According to r2SCAN+D4, harmonic, orthorhombic silicon monoselenide (SiSe) in Cmc21 has an ω_upper/ω_lower of the lowest phonon gap (r2SCAN, 1 if none) of 1.04, an E_ZPE (r2SCAN) of 45.6 meV/atom and a r2SCAN vibrational entropy at 298 K of 60.2 J/(mol K).
According to r²SCAN, monoclinic ordered TiTa2.5Nb2.5 in C2/m has an E above hull of 36 meV/atom, a cohesive energy Ec of 6.75 eV/atom, a D(EF) of 1.42 per eV per atom, a bare Sommerfeld coefficient of 20.10 mJ/(mol K²), a calculated density of 11.33 g/cm³ and a SOC-corrected formation energy of 0.027 eV/atom.
According to r2SCAN+rVV10, rhombohedral niobium disulphide (NbS2) in R-3m has an E above hull of 46 meV/atom, a cohesive energy Ec of 5.49 eV/atom, a D(EF) of 0.64 per eV per atom, a bare Sommerfeld coefficient of 4.56 mJ/(mol K²) and a calculated density of 4.41 g/cm³. When NbS2 (P63/mmc) is measured, the Sommerfeld coefficient is 18.39 mJ/(mol K²) (below 10 K, from the heat capacity, on a polycrystal). When NbS2 (phase not stated) is measured, the cohesive energy is 5.68 eV per atom and the density is 4.4 g/cm³.
At the r²SCAN level, tetragonal V2CoPt in P4/mmm shows an E above hull of 63 meV/atom, a cohesive energy Ec of 5.29 eV/atom, a D(EF) of 0.80 per eV per atom, a bare Sommerfeld coefficient of 7.52 mJ/(mol K²), a calculated density of 11.47 g/cm³ and a SOC-corrected formation energy of -0.358 eV/atom.
According to r²SCAN, tetragonal La4Ir3Ga16 in P4/mmm has an E above hull of 22 meV/atom, a cohesive energy Ec of 4.26 eV/atom, a D(EF) of 0.16 per eV per atom, a bare Sommerfeld coefficient of 9.0 mJ/(mol K²), a calculated density of 8.33 g/cm³ and a SOC-corrected formation energy of -0.668 eV/atom.
At the r2SCAN+rVV10 level, a-Zr18.8Si18O42.3N20.9 (remark: a learned potential made the glass) shows a vibrational entropy (300 K) of 1.88 k_B per atom and a zero point energy EZP of 87.5 meV/atom.
According to r²SCAN, rhombohedral Mn2GaC in R3m has an E above hull of 36 meV/atom, a cohesive energy Ec of 4.37 eV/atom, a D(EF) of 0.41 per eV per atom, a bare Sommerfeld coefficient of 3.88 mJ/(mol K²) and a calculated density of 7.03 g/cm³. In the lab, Mn2GaC (P63/mmc) shows a density of 6.96 g/cm³ (theoretical density from lattice parameters).
According to PBEsol+DMFT, rhombohedral CoCuO3 in R-3 has an electronic specific-heat coefficient γ of 28.455 mJ/(mol K²).
At the r²SCAN level, cubic NbCd3 in Pm-3m shows an E above hull of 105 meV/atom, a cohesive energy Ec of 2.31 eV/atom, a D(EF) of 0.40 per eV per atom, a bare Sommerfeld coefficient of 3.80 mJ/(mol K²) and a calculated density of 9.16 g/cm³.
At the r²SCAN level, orthorhombic Mg5Rh2 in Ibam shows an E above hull of 49 meV/atom, a cohesive energy Ec of 3.11 eV/atom, a D(EF) of 0.37 per eV per atom, a bare Sommerfeld coefficient of 6.16 mJ/(mol K²) and a calculated density of 4.39 g/cm³.
At the r²SCAN level, orthorhombic CuZn4Al in Fmmm shows an E above hull of 79 meV/atom, a cohesive energy Ec of 2.24 eV/atom, a D(EF) of 0.22 per eV per atom, a bare Sommerfeld coefficient of 3.12 mJ/(mol K²) and a calculated density of 6.50 g/cm³.
At the r²SCAN level, triclinic Li2Sr6Cr2ON8 in P-1 shows a CV,m at 50 K of 72 J/(mol K), a CV,m at 100 K of 173 J/(mol K), a CV,m at 200 K of 300 J/(mol K), a CV,m at 298 K of 367 J/(mol K), a CV,m at 600 K of 439 J/(mol K) and a CV,m at 1000 K of 460 J/(mol K).
According to r²SCAN, trigonal BaGa(PO4)2 in P-3 has an E above hull of 84 meV/atom, a cohesive energy Ec of 5.32 eV/atom, a D(EF) of 0.42 per eV per atom, a bare Sommerfeld coefficient of 12.0 mJ/(mol K²) and a calculated density of 4.15 g/cm³.
At the r²SCAN level, tetragonal Sc3AgGa12 in P4/mmm shows an E above hull of 57 meV/atom, a cohesive energy Ec of 3.39 eV/atom, a D(EF) of 0.36 per eV per atom, a bare Sommerfeld coefficient of 13.4 mJ/(mol K²) and a calculated density of 6.56 g/cm³.
According to r²SCAN, Sr2MgPt2 in Immm has an E above hull of 10 meV/atom, a cohesive energy Ec of 4.16 eV/atom, a D(EF) of 0.44 per eV per atom, a bare Sommerfeld coefficient of 5.15 mJ/(mol K²), a calculated density of 7.94 g/cm³ and a SOC-corrected formation energy of -0.792 eV/atom.
According to r2SCAN+rVV10, Y3MnTe in P21/m has an E above hull of 38 meV/atom, a cohesive energy Ec of 4.43 eV/atom, a D(EF) of 0.73 per eV per atom, a bare Sommerfeld coefficient of 8.65 mJ/(mol K²), a calculated density of 5.51 g/cm³ and a SOC-corrected formation energy of -0.632 eV/atom.